First-principles data

compound; space group; case; functional; calculated band gap [eV]; measured
Th2SbN2; I4/mmm; -; DFT (PBE); 0.00; -
K₂ZrV₂O₈; P-3; -; HSE06 hybrid DFT; 5.04; -
AlN; F-43m; -; DFT (PBEsol); 3.18; band gap = 5.4 eV (zincblende, indirect)
α-GeTe; -; -3% axial strain along [1-100] at fixed cross-section; DFT (PBEsol); 0.00; unstrained GeTe (distorted rock salt, R3m): band gap = 0.6 eV
ordered AlP₀.₅Sb₀.₅; P-4m2; +2% axial strain along [100] at fixed cross-section; PBEsol0; 1.79; -
wurtzite-derived BeCN₂; -; -; HSE06 hybrid DFT; 6.92; -
HfBrCl; R3m; -; HSE06+D3; 1.28; -
YB₂C₂; Pbam; -; r2SCAN meta-GGA; 0.00; YB2C2 (P4/mbm): band gap = 0 eV (a metal, no gap)
RbBO₂; Fd-3m; -; DFT (PBEsol); 6.45; -
As₂Te₃; C2; -; rev-vdW-DF2; 0.00; As2Te3 (C2/m): band gap = 1.0 eV (298 K)
B₂NP; I-42d; biaxial ε∥ = +0.5%, (110) plane; GFN1-xTB (tight binding); 2.94; -
rock-salt SrS; Fm-3m; -; HSEsol; 3.26; band gap = 4.1 eV (298 K)
TaSi₂C₃; P3m1; -; DFT (PBE); 0.00; -
KOH·3H₂O; Cmm2; -; r2SCAN+rVV10; 5.07; -
InAl3O6; R3; -; PBE0@PBE; 5.92; -
Na₂CaZrF₈; I-4; -; HSE06 hybrid DFT; 8.44; -
Li₅Lu₅Mg₂O₁₂; F222; -; DD-RSH-CAM with spin-orbit coupling; 7.69; -
Ba(SCN)Cl; P2₁/m; -; HSE06 hybrid DFT; 5.34; -
CsAuSe₂; P4/mbm; -; evGW0; 2.00; -
YI₃; R-3; -; r2SCAN+D4; 3.22; -
Mg₃ScO₃N; P4/nmm; -; DD-RSH-CAM; 2.44; -
B1 ScSb; -; biaxial ε∥ = +0.5%, (110) plane; DFT (PBEsol); 0.00; -
WSiN2; P3m1; -; DFT (PBEsol); 0.00; -
PbGeO₂; Pc; 2D slab, number of layers: 2; r2SCAN+rVV10; 2.28; -